DFT results

| crystal | space group | case | functional | remark | result | observed |
|---|---|---|---|---|---|---|
| C14H12CdN8S2 | C2/c | - | r2SCAN+rVV10 | - | shear modulus μ 5.0 GPa; Young's modulus of elasticity 13.7 GPa; negative ratio of transverse to axial strain 0.36; theoretical density 1.89 g/cm3; bulk modulus under hydrostatic loading 16.2 GPa; universal anisotropy index A^U 1.6 | - |
| tetragonal TlHCl | I4/mmm, #139 | - | PET-MAD-S 1.6 (machine-learned potential) | - | bulk modulus 4 GPa | - |
| orthorhombic lanthanum ditelluride (LaTe2) | Pma2, #28 | - | PBEsol+SOC | - | ħω_ph at 50% of cumulative ρ(77 K) 6.5 meV | - |
| triclinic AgBSe2 | P-1, #2 | - | r2SCAN+SOC | - | SOC-induced valence-band spin splitting 0.00 meV; k-linear spin-splitting coefficient of the valence band 0.00 eV Å; CB spin splitting 0.00 meV; conduction-band spin-splitting coefficient α 0.00 eV Å | - |
| Li3N | P6/mmm | - | r²SCAN | has imaginary modes | static ε_r 9.8 | static permittivity = 10.5 (in the basal plane, infrared reflectivity) |
| Co7Ni | Fm-3m | - | r²SCAN | - | main component V_zz of the EFG tensor at Ni 0.00 ×10²¹ V/m² | - |
| monoclinic Pt5Pd7 | Cm, #8 | - | r²SCAN | - | magnetic polarization J 0.27 T; spin polarization P at the Fermi energy -36 % | - |
| monoclinic RhCa3Sr | Pm, #6 | - | r²SCAN | - | volume dependence of the magnetic moment, ∂ln m/∂ln V 3.21; bulk modulus under hydrostatic loading 21.0 GPa | - |
| Sr2La2MgIn3 | R3m | - | vdW-DF-cx | doubtful: it includes the strain energy of another functional's geometry | ΔE_f -0.39 eV/atom | - |
| SrGa2As2 | P2/m | Sr vacancy, site 1a at 0 0 0, in the growth that favours it most | r2SCAN with HSE06 band edges | further charges may be stable | formation energy in the -2 charge state with the Fermi level at the valence band maximum 1.32 eV | - |
| monoclinic PdBiLaS5 | P2_1/c, #14 | - | r2SCAN+rVV10 | - | cell volume per atom 22.0 Å^3/atom | - |
| trigonal Mg2Hg2SeTe3 | P3m1, #156 | - | r²SCAN | - | cell volume per atom 33.2 Å^3/atom | - |